Computed values

With r²SCAN, we obtain for tetragonal Li2PbGeSe4 (I-42m) an atomic volume of 24.0 Å^3/atom. With r²SCAN, we obtain for rhombohedral ScIr3Ge7 (R-3c) an atomic volume of 16.5 Å^3/atom. Calculations on cubic diamond (C) (-1.2% uniaxial strain along [111]) with PBEsol yield an atomic volume of 5.6 Å^3/atom. In experiments on unstrained C (Fd-3m), the volume is 5.67 Å³/atom (diffraction). With PET-OMat-S (machine-learned potential), we obtain for Sc3Ni2Zn (P4/mmm) an atomic volume of 16.8 Å^3/atom. Calculations on MgGa2 (P-62m) with PBEsol yield an atomic volume of 18.5 Å^3/atom. Experimentally, MgGa2 (P63/mmc) has a volume of 19.01 Å³/atom (diffraction). Calculations on hexagonal Zr2ZnO (P6_3/mmc) with r²SCAN yield an atomic volume of 16.0 Å^3/atom. Calculations on PbTiF5 (C2/c) with r²SCAN+U yield an atomic volume of 17.0 Å^3/atom. With r²SCAN, we obtain for monoclinic Cd3PI3 (Pm) an atomic volume of 36.7 Å^3/atom. With r²SCAN, we obtain for cubic Mg6CBi2 (Fm-3m) an atomic volume of 20.6 Å^3/atom. With HSE06, we obtain for cubic IrPt3Si8 (Pm-3m) an atomic volume of 15.6 Å^3/atom. With PBEsol, we obtain for monoclinic SrZn2AlSi (C2) an atomic volume of 19.0 Å^3/atom. Calculations on tetragonal Ti4RuPt (P4/mmm) with MACE-MPA-0 (machine-learned potential) yield an atomic volume of 15.6 Å^3/atom. With PBEsol, we obtain for trigonal CaAlZr6N8 (P3m1) an atomic volume of 12.0 Å^3/atom. Calculations on skutterudite LaRu4P12 with B3LYP yield an atomic volume of 16.0 Å^3/atom. With r²SCAN0, we obtain for In7AlSb8 (Amm2) (-1% uniaxial strain along [010]) an atomic volume of 33.5 Å^3/atom. With WC, we obtain for trigonal MgTlO6Br (P312) an atomic volume of 11.7 Å^3/atom. With r²SCAN+rVV10, we obtain for AlSbO3S (P-1) an atomic volume of 15.2 Å^3/atom. Calculations on orthorhombic Hf2Sn (Pnma) with r²SCAN yield an atomic volume of 21.5 Å^3/atom. Calculations on rhombohedral Ba2SrZn2Ge2 (R-3m) with r²SCAN+rVV10 yield an atomic volume of 31.6 Å^3/atom. Calculations on orthorhombic CoPS (Pca2_1) with PBEsol yield an atomic volume of 12.7 Å^3/atom. Calculations on monoclinic Ba2AgTl3 (Cm) with r²SCAN yield an atomic volume of 32.7 Å^3/atom. Calculations on thortveitite-type Sc2Si2O7 (at 5 GPa) with PET-MAD-S 1.6 (machine-learned potential) yield an atomic volume of 11.2 Å^3/atom. Experiment gives Sc2Si2O7 (C2/m) at ambient pressure a volume of 11.47 Å³/atom (diffraction). With r²SCAN+rVV10, we obtain for orthorhombic Cs2Pa2S5 (Cmce) an atomic volume of 27.3 Å^3/atom. With PBEsol, we obtain for B20 CoSi an atomic volume of 10.5 Å^3/atom. Calculations on TaSn (P63/mmc) with PET-OMAD-S (machine-learned potential) yield an atomic volume of 26.6 Å^3/atom. Calculations on monoclinic Li6TiW(O2)8 (C2/m) with r²SCAN yield an atomic volume of 9.2 Å^3/atom. With r²SCAN, we obtain for orthorhombic IrAl2 (Pnma) an atomic volume of 14.8 Å^3/atom. Calculations on TiCoGa (R3m) with r²SCAN yield an atomic volume of 14.1 Å^3/atom. Calculations on SrLaMgIn (F-43m) with r²SCAN yield an atomic volume of 32.6 Å^3/atom. Calculations on tetragonal Sc5In3 (I4/mmm) with PBEsol yield an atomic volume of 22.0 Å^3/atom. With r²SCAN, we obtain for tetragonal V4Ni5Rh4 (I4/m) an atomic volume of 12.3 Å^3/atom. With PET-OMAD-S (machine-learned potential), we obtain for Rb3TeF (Pm-3m) (+2% biaxial strain in the (001) plane) an atomic volume of 33.8 Å^3/atom.